Q: What does HSE06 give for silicon aluminum lanthanum oxynitride glass (Si0.73Al0.21La0.06O1.032N0.556) (remark: a learned potential made the glass)?
A: The calculated gap with tail states is 4.374 eV.

Q: What does r2SCAN give for Bi2Cu(SeO3)4 in P21/c?
A: The elastic constant (C44) is 36.8 GPa, the elastic constant (C55) is 20.3 GPa, the elastic constant (C66) is 17.8 GPa, the elastic constant (C15) is -13.8 GPa, the elastic constant (C25) is 1.8 GPa and the elastic constant (C35) is 3.3 GPa.

Task: estimate the r2SCAN result for Pd6PtCu in P4/mmm.
Answer: colour CIELAB (L*) 87, colour CIELAB (a*) 2, colour CIELAB (b*) 3 and colour CIELAB (C*) 4

Q: What does SevenNet-l3i5 (machine-learned potential) give for Cd6S2SeTe3 in P3m1 (uniaxial strain ε = +2% along [0001])?
A: The energy relative to the unstrained cell is 2.066 meV/atom and the uniaxial stress, positive in tension is 1.060 GPa.

Q: What does r2SCAN give for Sr3Pd4Si4 in Immm?
A: The states at the Fermi level is 0.44 per eV per atom.

Q: What does PBEsol give for HfTaW in Imma?
A: The formation energy is -0.07 eV/atom.

Task: estimate the r2SCAN result for RbYP2O7 in P21/c.
Answer: distance to the next valence band 0.00 eV

Q: What does r2SCAN give for 4H-aluminum nitride?
A: The electron Frohlich coupling is 0.831, the electron polaron binding is 95 meV, the electron polaron mass is 0.53 m_e, the hole Frohlich coupling is 1.73 and the hole polaron binding is 201 meV.

Task: estimate the r2SCAN result for rosiaite-type strontium metaantimonate.
Answer: density 5.42 g/cm³, energy above competing phases -104 meV/atom and cohesive energy 4.74 eV/atom

Task: estimate the OFR2 result for C in Fd-3m.
Answer: volume 5.7 Å³/atom
In the lab, C (Fd-3m) shows a volume of 5.67 Å³/atom (303 K, diffraction).

Q: What does r2SCAN+U give for EuVSi2O7 in C2?
A: The field gradient Vzz (V) is -5.42 ×10²¹ V/m², the field gradient's asymmetry (V) is 0.39, the quadrupole coupling size (V) is 6.81 MHz, the highest NQR line (V) is 1.44 MHz, the field gradient Vzz (Si) is -2.85 ×10²¹ V/m² and the field gradient's asymmetry (Si) is 0.92.

Task: estimate the HSE06 result for Ca3YLu2Rh6 in Cmmm.
Answer: lowest optical phonon at the zone centre (negative if imaginary) 78.06 cm⁻¹